Experimental results

composition & method & cell volume V [Å³] \\
\hline
CdSe (wurtzite, P63mc, Z = 2) & experiment & 112.2 \\
Rb2SnBr6 (Fm-3m, Z = 4, powder X-ray diffraction) & experiment & 1218 \\
K3Al2As3O12 (Pna21, 80 atoms per cell, 100 K, diffraction) & experiment & 1328 \\
MgV2O4 (Fd-3m, Z = 8, 298 K, Rietveld refinement of powder X-ray diffraction) & experiment & 592.5 \\
MnFe2O4 (spinel (jacobsite), Fd-3m, 56 atoms per cell, natural mineral, near-ideal composition, X-ray diffraction) & experiment & 615.2 \\
TiCl3 (α, R-3, Z = 6, hexagonal axes of rhombohedral cell) & experiment & 568 \\
Ru2FeSn (Heusler, Fm-3m, 16 atoms per cell, 298 K) & experiment & 238.3 \\
Na2PtF6 (trigonal, P321, Z = 3) & experiment & 395.7 \\
Nb (body-centred cubic, Im-3m, 2 atoms per cell, 300 K, X-ray diffraction) & experiment & 35.94 \\
LaRuPO (P4/nmm, 8 atoms per cell, powder) & experiment & 137.7 \\
K2TcF6 (K2GeF6 type, P-3m1, Z = 1) & experiment & 135.7 \\
ErGe2Pt (Immm, Z = 8, diffraction) & experiment & 599.6 \\
YH3 (LaF3 type (tysonite), P63/mmc, Z = 2) & experiment & 77.76 \\
CdI2O6 (P212121, Z = 4, diffraction) & experiment & 571.1 \\
HoInCu2 (Fm-3m, Z = 4, diffraction) & experiment & 284.4 \\
Mn2O3 (Ia-3, 80 atoms per cell, diffraction) & experiment & 832.7 \\